PBEsol run on B2 NiAl (Pm-3m) finished: mean linear expansion coefficient α at 300 K = 11.79 ppm/K, Grüneisen coefficient at a temperature of 300 K = 1.921, constant-pressure heat capacity at 300 K = 45.90 J/(mol K), third-law entropy at 298.15 K = 51.40 J/(mol K); vs expt.: linear thermal expansion coefficient = 15.1 10⁻⁶/K (B2 (CsCl type)), heat capacity = 45.9 J/(mol K) (300 K), standard entropy = 54.1 J/(mol K) (cubic, 298 K)
PBEsol run on zinc-blende AlP finished: mean linear expansion coefficient α at 300 K = 2.785 ppm/K, Grüneisen coefficient at a temperature of 300 K = 0.434, constant-pressure heat capacity at 300 K = 41.32 J/(mol K), third-law entropy at 298.15 K = 42.60 J/(mol K); vs expt.: linear thermal expansion coefficient = 4.5 10⁻⁶/K (zinc blende), heat capacity = 42.14 J/(mol K) (300 K, handbook value), standard entropy = 47 J/(mol K) (zinc blende, 298 K)
PET-OMAD-S (machine-learned potential) run on B1 ScAs, at 5 gigapascals finished: mean linear expansion coefficient α at 300 K = 9.740 ppm/K, Grüneisen coefficient at a temperature of 300 K = 1.483, constant-pressure heat capacity at 300 K = 46.46 J/(mol K), third-law entropy at 298.15 K = 56.60 J/(mol K)
PBEsol run on MgScB4 (Pmmm) finished: mean linear expansion coefficient α at 300 K = 6.620 ppm/K, Grüneisen coefficient at a temperature of 300 K = 1.260, constant-pressure heat capacity at 300 K = 96.78 J/(mol K), third-law entropy at 298.15 K = 66.66 J/(mol K)
PBEsol run on rock-salt HfN (Fm-3m) finished: mean linear expansion coefficient α at 300 K = 6.098 ppm/K, Grüneisen coefficient at a temperature of 300 K = 1.845, constant-pressure heat capacity at 300 K = 40.08 J/(mol K), third-law entropy at 298.15 K = 44.22 J/(mol K); vs expt.: linear thermal expansion coefficient = 6.9 10⁻⁶/K (cubic B1, 273 to 1273 K), heat capacity = 40.4 J/(mol K), standard entropy = 45.66 J/(mol K) (298 K)
PBEsol run on Zn4Te3S (P-43m) finished: mean linear expansion coefficient α at 300 K = 8.200 ppm/K, Grüneisen coefficient at a temperature of 300 K = 0.890, constant-pressure heat capacity at 300 K = 191.28 J/(mol K), third-law entropy at 298.15 K = 306.56 J/(mol K)
PBEsol run on zinc-blende ZnS finished: mean linear expansion coefficient α at 300 K = 6.634 ppm/K, Grüneisen coefficient at a temperature of 300 K = 0.815, constant-pressure heat capacity at 300 K = 45.16 J/(mol K), third-law entropy at 298.15 K = 58.56 J/(mol K); vs expt.: linear thermal expansion coefficient = 6.3 10⁻⁶/K (273 K, multispectral-grade CVD), Grüneisen parameter = -0.14 (zincblende, low-temperature limit, from thermal expansion), heat capacity = 46.02 J/(mol K) (sphalerite, 298 K), standard entropy = 58 J/(mol K) (zinc blende, 298 K)
PBEsol run on AlB2-type NbB2 finished: mean linear expansion coefficient α at 300 K = 5.655 ppm/K, Grüneisen coefficient at a temperature of 300 K = 1.713, constant-pressure heat capacity at 300 K = 49.62 J/(mol K), third-law entropy at 298.15 K = 39.57 J/(mol K); vs expt.: linear thermal expansion coefficient = 7.9 10⁻⁶/K (293 to 1273 K), heat capacity = 48 J/(mol K) (hexagonal), standard entropy = 37.4 J/(mol K) (hexagonal, 298 K)
PBEsol run on Na2LiCo3O6 (C2/m) finished: mean linear expansion coefficient α at 300 K = 13.39 ppm/K, Grüneisen coefficient at a temperature of 300 K = 1.742, constant-pressure heat capacity at 300 K = 226.9 J/(mol K), third-law entropy at 298.15 K = 179.5 J/(mol K)
PBEsol run on Ba4TeS3 (Pm-3m) finished: mean linear expansion coefficient α at 300 K = 15.76 ppm/K, Grüneisen coefficient at a temperature of 300 K = 1.670, constant-pressure heat capacity at 300 K = 198.80 J/(mol K), third-law entropy at 298.15 K = 348.32 J/(mol K)
PBEsol run on BaPbF4 (P4/mmm) finished: mean linear expansion coefficient α at 300 K = 25.86 ppm/K, Grüneisen coefficient at a temperature of 300 K = 2.515, constant-pressure heat capacity at 300 K = 148.68 J/(mol K), third-law entropy at 298.15 K = 208.32 J/(mol K)
LDA run on zinc-blende BP finished: mean linear expansion coefficient α at 300 K = 2.819 ppm/K, Grüneisen coefficient at a temperature of 300 K = 0.700, constant-pressure heat capacity at 300 K = 29.00 J/(mol K), third-law entropy at 298.15 K = 19.402 J/(mol K); vs expt.: linear thermal expansion coefficient = 3.6 10⁻⁶/K (300 K), heat capacity = 30.25 J/(mol K) (zincblende, 298.15 K), standard entropy = 6.4 cal/(mol K) (cubic, 298 K)